Computed values

C4HfSi2Zr (P3m1), +1.5% biaxial strain in the (0001) plane; GGA-PBEsol; average volume per atom: 13.3 Å³ per atom
O2TeY2 (P-3m1); r²SCAN; average volume per atom: 19.0 Å³ per atom
SrSn2Te3 (P-3m1); BLYP; average volume per atom: 37.4 Å³ per atom
Y12Fe5C15 (P-62m); r²SCAN; average volume per atom: 15.0 Å³ per atom
HgGaPaO5 (C2/c); r²SCAN; average volume per atom: 16.9 Å³ per atom
BaBiPSr2 (P4/mmm); M06-SX; average volume per atom: 40.8 Å³ per atom
Ni3Te4V (P-3m1); r²SCAN; average volume per atom: 19.8 Å³ per atom
CoNiTe2Y6 (Pm); HSE; average volume per atom: 26.0 Å³ per atom
Mg3S4Zn (P3m1); HSE; average volume per atom: 22.0 Å³ per atom
K4P2Zn (R-3m); r²SCAN; average volume per atom: 34.1 Å³ per atom [experiment: volume 34.53 Å³/atom (diffraction)]
Ga2HfNb2 (P4/mbm); r²SCAN; average volume per atom: 17.4 Å³ per atom
Cl6KScTl2 (R-3); r2SCAN+rVV10; average volume per atom: 29.3 Å³ per atom
AsBr6CsPb (P312); r2SCAN+rVV10; average volume per atom: 40.6 Å³ per atom
Ti3Ta7 (C2/m); r²SCAN; average volume per atom: 17.8 Å³ per atom
La2YScO6 (R3); r²SCAN; average volume per atom: 15.2 Å³ per atom
AgCu3S4Tl4 (I-42m); r2SCAN+rVV10; average volume per atom: 21.1 Å³ per atom
Ag2Al2S2SeTe (P1), P1 order with 67% unlike pairs; PET-OMat-S (machine-learned potential); average volume per atom: 24.7 Å³ per atom
Au2Ho (I4/mmm); SCAN; average volume per atom: 19.9 Å³ per atom [experiment: volume 20.15 Å³/atom (diffraction)]
BaSr4Nb5O15 (P4/mmm); r²SCAN; average volume per atom: 13.3 Å³ per atom
BFe5 (P-6m2); r²SCAN; average volume per atom: 11.1 Å³ per atom
Cd4MgSe5TeZn (Cm), -2% biaxial strain in the (001) plane; PET-OMat-S (machine-learned potential); average volume per atom: 28.8 Å³ per atom
Co5Ti4Y (P4/mmm); r²SCAN; average volume per atom: 14.4 Å³ per atom
pseudocubic P4Si3 (P-43m), -1.5% biaxial strain in the (110) plane; r²SCAN; average volume per atom: 18.2 Å³ per atom
BaGa2Ge2 (Cmcm); GGA-PBEsol; average volume per atom: 23.5 Å³ per atom
γ-FeNaO2; HSE; average volume per atom: 14.0 Å³ per atom [experiment: FeNaO2 (Pna21): volume 13.60 Å³/atom (diffraction)]
Ba4SrAg2 (P21/m); r²SCAN; average volume per atom: 48.1 Å³ per atom
Ba2MnZnO2SeS (P3m1), spins alternating (0001) planes; GGA-PBEsol; average volume per atom: 21.9 Å³ per atom
B3NO10Pb3 (Pnma); B3LYP; average volume per atom: 14.7 Å³ per atom [experiment: volume 13.46 Å³/atom (293 K, diffraction)]
AlC4Ti2W2Zr (P63/mmc); r²SCAN; average volume per atom: 11.9 Å³ per atom
AgDySe2 (I41md); r²SCAN; average volume per atom: 24.6 Å³ per atom
BNi4Si (Pnma); r²SCAN; average volume per atom: 9.7 Å³ per atom
Cs2O5S2 (P1); SevenNet-l3i5 (machine-learned potential); average volume per atom: 25.1 Å³ per atom